* GdYO2S (P3m1, no. 156): r2SCAN meta-GGA EFG tensor eigenvalue V_zz for Gd 1.56 ×10²¹ V/m², EFG asymmetry parameter η at the Gd site 0.01, size of the Gd NMR quadrupolar coupling C_Q 48.0 MHz, position of the highest-frequency peak in the gadolinium NQR spectrum 24.0 MHz, EFG tensor eigenvalue V_zz for Y 0.94 ×10²¹ V/m², EFG asymmetry parameter η at the Y site 0.00
* intermetallic MnPt6Au (P4/mmm, no. 123): r2SCAN meta-GGA Fermi-level DOS including spin-orbit effects 0.91 per eV per atom
* BaMn2O4 (I41/a): r2SCANh heat of formation -2.4 eV atom⁻¹
* ScTe3 (P21/m): r2SCAN+rVV10 calculated band-gap energy (incl. SOC) 0.00 eV
* Cu (Fm-3m): r2SCAN meta-GGA (1/ρ)(dρ/dT) at 300 K 0.37 % per K, volume resistivity at 77 K 0.24 micro-ohm cm, 8 nm wire resistivity at 300 K along the best of three axes 11 micro-ohm cm, current-weighted average electron MFP ⟨ℓ⟩ at 300 K 40 nm, Drude lifetime τ_D at T = 300 K 34 fs, electronic thermal conductivity LσT at 300 K (Wiedemann–Franz) 430 W/m-K
* Ba2MgBiSb (barium magnesium bismuth antimonide) (Cmc2_1, no. 36), Mg vacancy: r2SCAN+rVV10 with HSE06 band edges unpaired electron number in the q = -1 state 1, unpaired electron number in the q = -2 state 0.00
* SrPdGa2Si (strontium palladium gallium silicide) (Imm2, no. 44): r2SCAN meta-GGA ρλ product along the least favorable axis 18.6 ×10⁻¹⁶ Ω m²
* Ba3FeO5 (barium iron oxide) (Fmmm, no. 69): r2SCAN+U magnetic polarization J 0.30 T, spin polarization of the density of states at the Fermi level 100 %
* intermetallic MgTa2Pd9 (P4/mmm, no. 123): r2SCAN meta-GGA reflectance at a wavelength of 450 nm 61 %, reflectance at a wavelength of 550 nm 64 %, reflectance at a wavelength of 633 nm 60 %, reflectance at a wavelength of 650 nm 60 %
* Sc5Ge2Se2 (Cmce, no. 64): r2SCAN meta-GGA magnetization M 0.3 μB/atom
* calcite-type VBO3, start: r²SCAN: G₀W₀@r2SCAN spin splitting of the conduction band edge (r2SCAN+G0W0) 1.33 eV, exchange splitting of the valence band maximum from G₀W₀ on top of r²SCAN 2.98 eV
* Sr2Rh2Sb (strontium rhodium antimonide) (C2/c, no. 15): r2SCAN meta-GGA density of electronic states at ε_F 0.20 per eV per atom
* AgMnO4 (P21/c): r2SCAN + SOC (remark: The undoped crystal's own electrons and holes change the coefficient by 10 μV/K or more up to 10¹⁸ per cm³ at 600 K and up to 10²⁰ at 900 K, and the second set's often at heavier doping and lower temperature too. Those values hang on the gap, and on giving electrons and holes the same relaxation time. r2SCAN usually makes a gap too narrow. HSE06 gives these bands a gap of 1.41 eV) intrinsic σ/τ along the most conductive axis at 600 K 0.021 ×10¹⁸ per Ω m s, intrinsic σ/τ along the most conductive axis at 900 K 0.32 ×10¹⁸ per Ω m s, undoped electrical conductivity over relaxation time along the second principal axis at 600 K 0.0088 ×10¹⁸ per Ω m s, undoped electrical conductivity over relaxation time along the second principal axis at 900 K 0.13 ×10¹⁸ per Ω m s, undoped electrical conductivity normalised by relaxation time τ (third principal axis, 600 K) 0.0031 ×10¹⁸ per Ω m s, undoped electrical conductivity normalised by relaxation time τ (third principal axis, 900 K) 0.059 ×10¹⁸ per Ω m s
* rock-salt LaSb (Fm-3m): r2SCAN+rVV10 C11 140 GPa, C12 15.9 GPa, C44 21.8 GPa
* Ag2GeS3 (Cmc21), +2.4% biaxial strain in the (100) plane, other dimensions held: SevenNet-l3i5 (machine-learned potential) strain energy E_s 8.967 meV/atom, average in-plane stress (tensile positive) 2.456 GPa
* V2OF8 (P2/c, no. 13): r2SCAN+U magnetization M 0.0 μB/atom
* MgPuCl6 (magnesium plutonium chloride) (C2/m, no. 12): r2SCAN+rVV10 magnetic polarization J 0.22 T
* intermetallic Ti2NbAl5 (I4/mmm, no. 139): r2SCAN meta-GGA average interband ε₂ between 800 and 2500 nm 28
* P6422 TaSi2(0001) on P-4m2 InGaAs2(100) [zincblende (110)]: r2SCAN+rVV10 with HSE06 band edges (remark: this method failed a lab check: a barrier's change between two metals on one substrate) n-SBH -0.10 eV, p-SBH 0.66 eV
* Cr2Se3 (chromium selenide) (P-31c, no. 163): GGA-PBEsol magnetization M 1.2 μB/atom
* Sc2Ir6P (scandium iridium phosphide) (Fm-3m, no. 225): r2SCAN meta-GGA bare plasma frequency ω_pl 3.69 eV, √⟨v_F²⟩ 4.37 ×10⁵ m/s, ρ·λ 16.2 ×10⁻¹⁶ Ω m²
* amorphous TiO2, Mo on Ti's site: HSE06 hybrid DFT (remark: this method missed its lab check; a learned potential made the glass) trap level σ over sites (vertical transition +2 → +1, energies from E_v) 0.15 eV, trap level σ over sites (vertical transition +1 → +2, energies from E_v) 0.08 eV, trap level σ over sites (vertical transition 0 → +1, energies from E_v) 0.11 eV, trap level σ over sites (vertical transition -1 → 0, energies from E_v) 0.22 eV
* BaCu4VO(PO4)4 (P42_12, no. 90): r2SCAN+U shortest P–O distance 1.53 Å, shortest V–O distance 1.64 Å, shortest Cu–O distance 1.91 Å, shortest Ba–O distance 2.73 Å
* melt-quenched amorphous Bi2O3–TiO2 (51.5 mol% Bi2O3, 48.5 mol% TiO2): r2SCAN+rVV10 (remark: a learned potential made the glass) mass density ρ_m 7.485 g/cm3, E 63.109 GPa, average cation coordination number 5.442, bond length averaged over all bonds 2.192 Å, ΔE_form -2.037 eV atom⁻¹
* La2MnAuC (lanthanum manganese gold carbide) (P4/mmm, no. 123): r2SCAN meta-GGA ε′(633 nm) -0.79, dielectric loss factor ε″ at 633 nm wavelength 14
* o'-P2O5 (Pnma), at 300 K: r2SCAN+rVV10 frequency ω at which the normalized cumulative κ_L reaches 50% 94 cm⁻¹, frequency ω at which the normalized cumulative κ_L reaches 90% 385 cm⁻¹
* intermetallic Sc2Ru3Ga5 (C2/c, no. 15): r2SCAN meta-GGA average Sc Bader charge 1.55 e, average Ru Bader charge -0.95 e, average Ga Bader charge -0.05 e
* ZrCrMn (Pm): r2SCAN meta-GGA magnetic polarization J 0.004 T, spin polarization of the density of states at the Fermi level -23 %
* CsInZrTe3 (cesium indium zirconium telluride) (P2_1/c, no. 14), temperature: 300: Boltzmann equation in PET-MAD, on a structure that the potential relaxed and DFT didn't mean lattice thermal conductivity κ_L at 300 K (BTE, machine learning potential) 0.39 W/m-K, phonon thermal conductivity in the direction of highest conductivity at 300 K from Boltzmann transport calculations with an ML potential 0.84 W/m-K, smallest principal value of the MLIP-based BTE lattice thermal conductivity tensor at 300 K 0.15 W/m-K, κ_L,max/κ_L,min at 300 K (MLIP, BTE) 5.46, mean phonon thermal conductivity κ_ph at 300 K for isotopically pure material (Boltzmann transport, machine-learned force field) 0.39 W/m-K, average phonon broadening relative to mode frequency at 300 K from the BTE with a machine-learning force field 5.29 %
* intermetallic MnCo3Zn (Cmcm, no. 63): r2SCAN meta-GGA per-atom electron population of the occupied Mn(3d) states 5.8, occupied Mn 3d band centre relative to E_F -2.05 eV, per-atom electron population of the occupied Co(3d) states 7.8, occupied Co 3d band centre relative to E_F -2.46 eV, per-atom electron population of the occupied Zn(3d) states 9.9, occupied Zn 3d band centre relative to E_F -7.22 eV
* BiSeBr (P6_3mc, no. 186): r2SCAN+D4 calculated lowest direct bandgap 1.653 eV; vs observed: BiSeBr (Pnma): smallest direct gap = 1.54 eV (film, room-temperature photoluminescence peak)
* HgMn3STe3 (C2, no. 5): HSE06 hybrid DFT magnetization M 0.0 μB/atom